With GGA-PBEsol, we obtain for Ni3Fe (space group Pmmn) a density of states within about 0.2 eV of the Fermi level of 0.879 states/eV per atom, a spin polarisation near the Fermi level of -59.80 % and a largest spin moment on one atom of 2.717 μB. When Ni3Fe (Pm-3m) is measured, the ordered moment is 2.75 μB (for Fe, neutron diffraction).

With r2SCAN with HSE06 band edges, we obtain for a native O interstitial (O_i) in BGO (bismuth germanate) (remark: further charges may be stable) a unpaired electrons (charge +1) of 1, a unpaired electrons (charge 0) of 0.00 and a unpaired electrons (charge -2) of 0.00.

With r2SCAN meta-GGA, we obtain for MgHfCoPt (space group F-43m) an interband ε2 (3 eV) of 12 and an interband ε2 (5 eV) of 7.6.

With r2SCAN meta-GGA, we obtain for CaPtZn2Si (space group Imm2) a reflectance (450 nm) of 49 %, a reflectance (550 nm) of 60 %, a reflectance (633 nm) of 67 % and a reflectance (650 nm) of 67 %.

With TM, we obtain for a neutral Nb vacancy in Zr3Nb2Sn3 (space group P63/mcm) (32-atom cell, from the pure elements) (remark: doubtful: it includes the strain energy of another functional's geometry) a formation energy of 2.07 eV.

Calculations on Ta3Al3C (space group Fd-3m) with r2SCAN meta-GGA yield a share of the positive part of the expansion at 300 K that modes with a negative Grüneisen parameter cancel, by r2SCAN of 0.00 %, a mean linear thermal expansion at 300 K in the full quasi-harmonic approximation by r2SCAN of 7.4 10⁻⁶/K and a thermal stress on silicon for each kelvin (from the expansion by r2SCAN) of 1.85 MPa/K.

With r2SCAN meta-GGA, we obtain for KBa4GeSe4 (space group P-42m) a net magnetic moment of 0.00 μB per atom.

Calculations on a substitutional Zr impurity at the Y site (Zr_Y) in La3YO6 (space group R-3) (Wyckoff position 3a (0, 0, 0)) with r2SCAN with HSE06 band edges (remark: further charges may be stable) yield a transition level above valence band (+1/0) of 4.91 eV and a transition level below conduction band (+1/0) of 0.48 eV.

With r2SCAN meta-GGA, we obtain for Sc4RuAl3 (space group Im-3m) a formation energy of -0.53 eV per atom.

With HSE06 hybrid DFT, we obtain for zirconium selenite (space group P21/c) a calculated band gap of 5.33 eV.

With r2SCAN meta-GGA, we obtain for Ta5Nb4 (space group Fmmm) a shear modulus of 51.9 GPa, a Young's modulus of 143 GPa, a Poisson ratio of 0.38, a density of 13.1 g/cm³, a hydrostatic bulk modulus of 191 GPa and a universal anisotropy index of 0.07.

Calculations on Sr2V5O9 (space group P4/mmm) with r2SCAN meta-GGA yield a formation energy of -2.75 eV per atom.

Calculations on Ti3TaN2 (space group Cmcm) with r2SCAN meta-GGA yield a formation energy of -1.33 eV per atom.

Calculations on NaBiSn2O6 (space group R3) with r2SCAN meta-GGA yield a lowest optical phonon at the zone centre (negative if imaginary) of 122.5 cm⁻¹.

With r2SCAN meta-GGA, we obtain for ZnBeS2 (space group Pmc21) a strongest infrared line of 463 cm-1, a strongest infrared line's intensity of 506 km/mol, a total infrared intensity of 1763 km/mol and a highest polar longitudinal frequency of 623 cm-1.

With r2SCAN meta-GGA, we obtain for Ba2InF7 (space group P21/c) a formation energy of -3.69 eV per atom.

With r2SCAN meta-GGA, we obtain for Hf6MoFe5 (space group Cmmm) a states at the Fermi level per eV per atom of its element (Hf 5d) of 0.26, a states at the Fermi level per eV per atom of its element (Mo 4d) of 0.83 and a states at the Fermi level per eV per atom of its element (Fe 3d) of 0.74.

With r2SCAN+rVV10, we obtain for PtGeF6 (space group C2/m) a calculated least direct gap of 2.06 eV and a calculated band gap with spin-orbit coupling of 1.85 eV.

With r2SCAN+U, we obtain for the (0 0 1) surface of Dy2Co(SO4)2(TeO3)2 (space group P-1) (terminated by a half-occupied layer of Co over O, from the bulk band edges) (remark: 4f levels left out) a surface ionization energy of 6.03 eV.

With r2SCAN meta-GGA, we obtain for BaNiSn (space group P21/c) a states at Fermi level with spin-orbit coupling of 0.33 per eV per atom.

With r2SCAN meta-GGA, we obtain for Ca2SnO4 (space group Cmce) an energy above hull of 79 meV/atom, a cohesive energy of 5.34 eV/atom, a density of 4.60 g/cm³ and a formation energy with spin-orbit coupling of -2.650 eV/atom.

Calculations on Ge on Al's site in Al2GeO4F2 (space group Pnma) with r2SCAN with HSE06 band edges yield a zero phonon line (hole capture at charge -1) of 5.09 eV, a relaxation energy (hole capture at charge -1) of 1.70 eV, a mean phonon energy (hole capture at charge -1) of 61 meV, a lower bound on the Huang Rhys factor (hole capture at charge -1) of 27.7, a classical barrier to nonradiative capture (hole capture at charge -1) of 1.69 eV and an emission peak if radiative (hole capture at charge -1) of 3.39 eV.

With r2SCAN meta-GGA, we obtain for LaPd2SnAs (space group P4/nmm) a reflectance (450 nm) of 40 %, a reflectance (550 nm) of 51 %, a reflectance (633 nm) of 49 % and a reflectance (650 nm) of 49 %.

Calculations on Na3Nd2YTe6 (space group C2/m) with r2SCAN+rVV10 yield an electron density of states mass of 1.2 m_e, an effective density of conduction states at 300 K of 3.3e+19 per cm³, a distance to the next conduction band of 0.26 eV, a hole mass of 0.59 m_e, a hole density of states mass of 1.1 m_e and an effective density of valence states at 300 K of 3e+19 per cm³.